BaMgZnGa (space group #160) / r2SCAN / volume per atom 27.9 Å³ per atom
BiTeCl (bismuth tellurium chloride) (space group #186), T = 600 K / r²SCAN+rVV10 / lattice thermal conductivity along the a axis 1.6 W/m-K / b-axis lattice thermal conductivity 1.6 W/m-K / c-axis lattice thermal conductivity 0.40 W/m-K
GeSb$_4$S$_7$ (space group #11), fluorine on the sulfur site, 2e position (0.39, 0.25, 0.04), grown under conditions most conducive to this defect / r²SCAN+rVV10 with HSE06 band edges / ΔE$_f$(q = +1) with the Fermi energy at the VBM -0.57 eV / ΔE$_f$(q = -1) with the Fermi energy at the VBM 2.19 eV
C15H15Br2Cu2N3O3 (space group P-1) / r²SCAN+rVV10 / volume per atom 10.2 Å³ per atom
PtAg3 (space group Pm-3m) / r2SCAN / volume per atom 16.6 Å³ per atom
21R-SiC (space group R3m), +3.6% uniaxial strain along [1-100] / r2SCAN / lowest ω$_{opt}$(Γ) (< 0 if imaginary) 126.9 cm^-1 / average high-frequency dielectric constant 6.690 / polarization-averaged long-wavelength refractive index 2.587; vs expt.: unstrained SiC (2H, P63mc): refractive index = 2.6686 (at 500 nm); unstrained SiC (3C, F-43m): electronic permittivity = 6.52 (300 K)
chalcopyrite zinc germanium diarsenide / r2SCAN / volume per atom 22.5 Å³ per atom; vs expt.: volume = 22.40 Å³/atom (diffraction)
CaTiPt$_2$Zn (space group #119) / r2SCAN / density of states at the Fermi level with spin-orbit coupling 0.67 per eV per atom / E$_{coh}$ with spin-orbit coupling 4.53 eV/atom